Simulation summary

Compound & Symmetry & Case & Theory & Remark & Result & experimental value \\
\hline
SrCaPrSbO6 & P-1 & - & r2SCAN meta-GGA & - & heat of formation -2.82 eV/atom & - \\
Yb$_3$Si$_5$ (10$\bar{1}$1) on SrO$_2$ (001) & - & - & r2SCAN+rVV10 & - & closest atomic contact across the interface 1.63 Å; interface dipole (ID) -0.24 eV & - \\
Na$_2$TlCl$_3$ & Pmc2$_1$, orthorhombic & - & r2SCAN+rVV10 & - & cell volume per atom 25.0 A^3/atom & - \\
BaAlSn & P$\bar{6}$m2, hexagonal & - & r2SCAN meta-GGA & - & average net Bader charge per Ba atom 1.21 e; average net Bader charge per Al atom 0.70 e; average net Bader charge per Sn atom -1.91 e & - \\
Ca2ZnPtN & P4/mmm & - & PET-OMat-S (machine-learned potential) & - & G$_{VRH}$ 38.50 GPa; isotropic Young's modulus in the Voigt–Reuss–Hill (VRH) scheme 98.05 GPa; second-order elastic constant C$_{11}$ 126.2 GPa; second-order elastic constant C$_{12}$ 31.44 GPa; second-order elastic constant C$_{13}$ 46.17 GPa; second-order elastic constant C$_{33}$ 155.5 GPa & - \\
Sr$_3$Ag$_8$Al$_3$ & C2/m, monoclinic & - & r2SCAN meta-GGA & - & interband part of Im ε(ω) at a photon energy of 3 eV 6.7; interband part of Im ε(ω) at a photon energy of 5 eV 3.8 & - \\
Sr$_3$S$_2$Te & P$\bar{3}$m1, trigonal & - & r2SCANh & - & calculated E$_{gap}$ 2.33 eV & - \\
uklonskovite (NaMg(SO$_4$)F·2H$_2$O) & - & - & r2SCAN meta-GGA & - & average net Bader charge per Na atom 0.91 e; average net Bader charge per Mg atom 1.78 e; average net Bader charge per H atom 0.63 e; average net Bader charge per S atom 4.07 e; average net Bader charge per O atom -1.40 e; average net Bader charge per F atom -0.90 e & - \\
BaZrF$_6$ & R$\bar{3}$m, rhombohedral & - & r2SCAN meta-GGA & - & in-plane electron effective mass m*$_{ab}$ 10 m_0; electron effective mass m$_e$* along the c direction 9.1 m_0 & - \\
MgAu$_8$Sn$_2$ & Immm, orthorhombic & - & r2SCAN meta-GGA & - & interband part of Im ε(ω) at a photon energy of 0.5 eV 135; interband part of Im ε(ω) at a photon energy of 0.75 eV 95; interband part of Im ε(ω) at a photon energy of 1 eV 64; interband part of Im ε(ω) at a photon energy of 1.25 eV 35; interband part of Im ε(ω) at a photon energy of 1.5 eV 23; interband part of Im ε(ω) at a photon energy of 2 eV 14 & - \\
ordered SnS$_{1.5}$Te$_{0.5}$ & P$\bar{3}$m1, trigonal & (0001) plane strained biaxially by -0.5% & rVV10 & - & E$_{strain}$ 0.426 meV atom⁻¹; ⟨σ$_∥$⟩ (tension positive) -0.527 GPa & - \\
Sr$_2$CrO$_4$ & Pnma, orthorhombic & - & r2SCAN+U & - & energy above the convex hull 27 meV atom⁻¹; mass density 4.64 g/cc & - \\
Cu$_4$PtO$_5$ & P2/m, monoclinic & T = 600 K & r2SCAN meta-GGA & - & 100 × F$_{cubic}$/F$_{harmonic}$ at classical thermal displacements 23; percent of heat-carrying phonon scattering due to four-phonon processes 14 & - \\
HgZnTe2 & P-4m2 & - & r2SCAN with spin–orbit coupling & The undoped crystal's own electrons and holes change the coefficient by 10 μV/K or more up to 10¹⁸ per cm³ at 600 K and up to 10¹⁹ at 900 K, and the second set's often at heavier doping and lower temperature too. Those values, of which some even have their sign reversed, hang on the gap, and on giving electrons and holes the same relaxation time. r2SCAN usually makes a gap too narrow. HSE06 gives these bands a gap of 0.67 eV & ratio of a-axis electrical conductivity to relaxation time at 300 K without doping 0.0023 ×10¹⁸ per Ω m s; ratio of a-axis electrical conductivity to relaxation time at 600 K without doping 0.12 ×10¹⁸ per Ω m s; ratio of a-axis electrical conductivity to relaxation time at 900 K without doping 0.55 ×10¹⁸ per Ω m s; σ$_{cc}$/τ at zero doping and T = 300 K 0.0016 ×10¹⁸ per Ω m s; σ$_{cc}$/τ at zero doping and T = 600 K 0.090 ×10¹⁸ per Ω m s; σ$_{cc}$/τ at zero doping and T = 900 K 0.43 ×10¹⁸ per Ω m s & - \\
L10 NiPt & - & - & LDA (VWN) & - & density of states N(E) averaged over approximately E$_F$ ± 0.2 eV 1.740 states/eV per atom; mean magnitude of the group velocity on the Fermi surface 2.890 10⁵ m/s; spin polarization P close to the Fermi level -33.74 %; maximum site-projected spin moment 0.617 Bohr magnetons & Ni0.5Pt0.5 (alloy, Fm-3m): ordered moment 0.28 μB (for Ni, magnetic diffuse neutron scattering) \\
Cu$_2$SiSeS$_2$ & Imm2, orthorhombic & - & r2SCAN with spin–orbit coupling & The undoped crystal's own electrons and holes change the coefficient by 10 μV/K or more up to 10¹⁹ per cm³ at 600 K and up to 10²⁰ at 900 K, and the second set's often at heavier doping and lower temperature too. Those values, of which some even have their sign reversed, hang on the gap, and on giving electrons and holes the same relaxation time. r2SCAN usually makes a gap too narrow. HSE06 gives these bands a gap of 1.26 eV & undoped conductivity σ divided by scattering time τ at 300 K 0.00026 ×10¹⁸ per Ω m s; undoped conductivity σ divided by scattering time τ at 600 K 0.090 ×10¹⁸ per Ω m s; undoped conductivity σ divided by scattering time τ at 900 K 0.78 ×10¹⁸ per Ω m s & - \\
RbH$_2$Cl & Pmmn, orthorhombic & - & r2SCAN+rVV10 & - & 4p-projected electron count per Rb site in the occupied bands 6.0; DOS-weighted average of E − E$_{VBM}$ over occupied Rb 4p states -8.43 eV; 1s-projected electron count per H site in the occupied bands 1.0; DOS-weighted average of E − E$_{VBM}$ over occupied H 1s states -4.71 eV; 3p-projected electron count per Cl site in the occupied bands 5.8; DOS-weighted average of E − E$_{VBM}$ over occupied Cl 3p states -0.30 eV & - \\
scheelite-type BaWO$_4$ & - & - & r2SCAN meta-GGA & - & pressure dependence ∂ν$_i$/∂P of the highest-frequency vibration 3.4 cm-1/GPa; mode Grüneisen parameter of the highest-frequency phonon 0.23; lowest Grüneisen parameter among modes from 50 cm-1 upward -0.33; bulk modulus B 63 GPa & bulk modulus 57 GPa \\
Hf$_2$BiAs & R3m, rhombohedral & - & r2SCAN meta-GGA & - & volume-normalized absorption cross section of a small nanosphere in water (400–700 nm) 13 μm²/μm³; volume-normalized absorption cross section of a small nanosphere in water (700–1350 nm) 4.7 μm²/μm³ & - \\
KAuO$_2$(100) surface & Cmcm, orthorhombic & film 4.3 angstroms in thickness & WC & - & surface electron affinity χ 1.83 eV & - \\
Sm$_2$As$_4$O$_9$ & P$\bar{1}$, triclinic & - & r2SCAN meta-GGA & - & shear modulus of elasticity 27.4 GPa; modulus of elasticity in tension 66.2 GPa; Poisson coefficient 0.21; mass density 5.34 g/cc; bulk modulus under hydrostatic loading 30.5 GPa; elastic anisotropy (universal index) 2.3 & - \\
SrPd$_3$S$_4$ & Pm$\bar{3}$n, cubic & neutral S vacancy (V$_{\mathrm{S}}$) & r2SCAN meta-GGA & - & M$_{tot}$(with vacancy) − M$_{tot}$(pristine) 0.00 Bohr magnetons & - \\
VNi$_2$Te$_6$ & C2/m, monoclinic & pressurized to 6 GPa & vdW-DF2 & - & total magnetic moment per atom 0.19 μB per atom & - \\
Sc$_3$IrZn$_2$ & Cmmm, orthorhombic & - & r2SCAN meta-GGA & - & heat of formation -0.67 eV/atom & - \\